Pd5MgSc2 (space group Pbam, orthorhombic); DFT-r2SCAN; energy above hull: 0.0 meV/atom; cohesive energy: 4.67 eV/atom; states at Fermi level: 0.23 per eV per atom; unenhanced Sommerfeld coefficient: 4.32 mJ/(mol K²); density: 8.35 g/cm³
AlIn2MgBa (space group I-4m2, tetragonal); DFT-r2SCAN; energy above hull: 17 meV/atom; cohesive energy: 2.84 eV/atom; states at Fermi level: 0.32 per eV per atom; unenhanced Sommerfeld coefficient: 3.80 mJ/(mol K²); density: 4.98 g/cm³
amorphous As20Sb20Se60 (at.%); r2SCAN+rVV10 (remark: a learned potential made the glass); vibrational entropy at 300 K: 5.22 k_B per atom; zero-point energy: 23.8 meV/atom
Ni2Co2Ru (space group C2/m, monoclinic), (100) surface, slab thickness = 7.2 Å; PBEsol+DMFT; electronic heat capacity coefficient γ: 50.40 mJ/(mol K²)
Sn2InMgSe5 (space group Cmc2_1, orthorhombic); r2SCAN+rVV10; energy above hull: 105 meV/atom; cohesive energy: 3.42 eV/atom; states at Fermi level: 0.17 per eV per atom; unenhanced Sommerfeld coefficient: 3.60 mJ/(mol K²); density: 5.37 g/cm³; formation energy with spin-orbit coupling: -0.645 eV/atom
infinite-layer SrCuO2 (space group P4/mmm), +1.2% uniaxial strain along [110]; PBEsol+DMFT; electronic heat capacity coefficient γ: 2.676 mJ/(mol K²)
Ni7Cu5 (space group P3m1, trigonal); PBEsol+DMFT; electronic heat capacity coefficient γ: 135.8 mJ/(mol K²)
AuPdSb2 (space group P-3m1, trigonal), at p = 4 GPa; PBEsol+DMFT; electronic heat capacity coefficient γ: 3.788 mJ/(mol K²)
Fe5ZrSc4 (space group P4/mmm, tetragonal), at p = 2 GPa; PBEsol+DMFT; electronic heat capacity coefficient γ: 89.62 mJ/(mol K²)
Zr2Co (space group Cmcm); DFT-r2SCAN; energy above hull: 66 meV/atom; cohesive energy: 5.51 eV/atom; states at Fermi level: 0.83 per eV per atom; unenhanced Sommerfeld coefficient: 5.88 mJ/(mol K²); density: 7.08 g/cm³; vs expt.: Zr2Co (I4/mcm): Sommerfeld coefficient 27.99 mJ/(mol K²) (at a low temperature, by calorimetry)
GaLuO3 (space group P6_3cm, hexagonal); DFT-r2SCAN; isochoric heat capacity (50 K): 14.0 J/(mol K); isochoric heat capacity (100 K): 38.0 J/(mol K); isochoric heat capacity (200 K): 76.5 J/(mol K); isochoric heat capacity (298 K): 96.5 J/(mol K); isochoric heat capacity (600 K): 116.5 J/(mol K); isochoric heat capacity (1000 K): 121.5 J/(mol K)
AlTeO3F (space group P2_1/c, monoclinic); DFT-r2SCAN; vibrational entropy (50 K): 5.4 J/(mol K); vibrational entropy (100 K): 22.8 J/(mol K); vibrational entropy (200 K): 65.4 J/(mol K); vibrational entropy (298 K): 103.8 J/(mol K); vibrational entropy (600 K): 191.4 J/(mol K); vibrational entropy (1000 K): 263.4 J/(mol K)
Pu3O5N (space group C2/c, monoclinic); r2SCAN+U; energy above hull: 90 meV/atom; states at Fermi level: 0.03 per eV per atom; unenhanced Sommerfeld coefficient: 0.63 mJ/(mol K²); density: 11.69 g/cm³; states at Fermi level with spin-orbit coupling: 0.016 per eV per atom
CuRh4Ge2 (space group R-3m, rhombohedral); DFT-r2SCAN; energy above hull: 15 meV/atom; cohesive energy: 5.18 eV/atom; states at Fermi level: 0.45 per eV per atom; unenhanced Sommerfeld coefficient: 7.42 mJ/(mol K²); density: 10.42 g/cm³
Cd4ZnS5 (space group I-4); r2SCAN+rVV10, harmonic; ratio of the lowest phonon gap's upper edge to its lower (1 if there is no gap) by r2SCAN: 1.46; zero-point energy by r2SCAN: 34.1 meV per atom; vibrational entropy at 298 K by r2SCAN: 349 J/(mol K)
TiMo7 (space group R-3m); DFT-r2SCAN; energy above hull: 10 meV/atom; cohesive energy: 5.59 eV/atom; states at Fermi level: 0.48 per eV per atom; unenhanced Sommerfeld coefficient: 9.04 mJ/(mol K²); density: 9.57 g/cm³
Al2Ni7La3 (space group R-3m, rhombohedral); DFT-r2SCAN; energy above hull: 35 meV/atom; cohesive energy: 4.69 eV/atom; states at Fermi level: 0.54 per eV per atom; unenhanced Sommerfeld coefficient: 15.2 mJ/(mol K²); density: 7.63 g/cm³
Mn3Zr3S8 (space group R-3m); DFT-r2SCAN; energy above hull: 31 meV/atom; cohesive energy: 5.10 eV/atom; states at Fermi level: 0.29 per eV per atom; unenhanced Sommerfeld coefficient: 9.5 mJ/(mol K²); density: 3.92 g/cm³
Hf5TaRu4 (space group P4/mmm); DFT-r2SCAN; energy above hull: 29 meV/atom; cohesive energy: 7.16 eV/atom; states at Fermi level: 0.39 per eV per atom; unenhanced Sommerfeld coefficient: 9.3 mJ/(mol K²); density: 14.05 g/cm³; formation energy with spin-orbit coupling: -0.672 eV/atom
ZrNbCN (space group Pmma), +0.5% biaxial strain in the (001) plane; PBEsol+DMFT; electronic heat capacity coefficient γ: 1.900 mJ/(mol K²)
AlCoIrZr (space group F-43m, cubic), +2.4% equibiaxial strain in (001), other strain components zero; PBEsol+DMFT; electronic heat capacity coefficient γ: 23.168 mJ/(mol K²)
Ni2RuCo (space group Pmm2, orthorhombic), ordered variant in Pmm2; PBEsol+DMFT; electronic heat capacity coefficient γ: 35.228 mJ/(mol K²)
HoAu (space group Cmcm); DFT-r2SCAN (remark: 4f levels left out); energy above hull: 0.0 meV/atom; states at Fermi level: 0.65 per eV per atom; unenhanced Sommerfeld coefficient: 3.04 mJ/(mol K²); density: 12.99 g/cm³; formation energy with spin-orbit coupling: -1.006 eV/atom
PaCe2Na3Se6 (space group C2/m, monoclinic); r2SCAN+rVV10; energy above hull: 24 meV/atom; cohesive energy: 4.71 eV/atom; states at Fermi level: 0.52 per eV per atom; unenhanced Sommerfeld coefficient: 14.8 mJ/(mol K²); density: 5.41 g/cm³; formation energy with spin-orbit coupling: -1.782 eV/atom
CoNiTi4 (space group P4/mmm, tetragonal); PBEsol+DMFT; electronic heat capacity coefficient γ: 17.892 mJ/(mol K²)
nickel trialuminide (NiAl3) (space group Pmmm, orthorhombic); PBEsol+DMFT; electronic heat capacity coefficient γ: 3.964 mJ/(mol K²)
Ni3CoSe4 (space group P-43m); DFT-r2SCAN; energy above hull: 49 meV/atom; cohesive energy: 3.89 eV/atom; states at Fermi level: 0.63 per eV per atom; unenhanced Sommerfeld coefficient: 11.92 mJ/(mol K²); density: 6.14 g/cm³
perovskite TiYO3 (space group Pnma, orthorhombic); r2SCAN+U; vibrational entropy (50 K): 4.0 J/(mol K); vibrational entropy (100 K): 19.5 J/(mol K); vibrational entropy (200 K): 59.0 J/(mol K); vibrational entropy (298 K): 94.5 J/(mol K); vibrational entropy (600 K): 170.5 J/(mol K); vibrational entropy (1000 K): 232.0 J/(mol K)
CoFe9Mn3 (space group P1, triclinic); DFT-r2SCAN; energy above hull: 103 meV/atom; cohesive energy: 4.29 eV/atom; states at Fermi level: 0.64 per eV per atom; unenhanced Sommerfeld coefficient: 19.5 mJ/(mol K²); density: 7.70 g/cm³
disodium hexahydroxoplatinate (Na2Pt(OH)6) (space group P-3, trigonal); r2SCAN+rVV10; isochoric heat capacity (50 K): 30 J/(mol K); isochoric heat capacity (100 K): 81 J/(mol K); isochoric heat capacity (200 K): 160 J/(mol K); isochoric heat capacity (298 K): 210 J/(mol K); isochoric heat capacity (600 K): 280 J/(mol K); isochoric heat capacity (1000 K): 314 J/(mol K)
TcTeS (space group F-43m, cubic); DFT-r2SCAN; energy above hull: 0.0 meV/atom; cohesive energy: 4.42 eV/atom; states at Fermi level: 0.03 per eV per atom; unenhanced Sommerfeld coefficient: 0.18 mJ/(mol K²); density: 6.58 g/cm³; formation energy with spin-orbit coupling: -0.587 eV/atom
CdAm6Si2S14 (space group P3); DFT-r2SCAN; energy above hull: 10 meV/atom; cohesive energy: 4.42 eV/atom; states at Fermi level: 0.46 per eV per atom; unenhanced Sommerfeld coefficient: 24.8 mJ/(mol K²); density: 6.80 g/cm³; formation energy with spin-orbit coupling: -1.602 eV/atom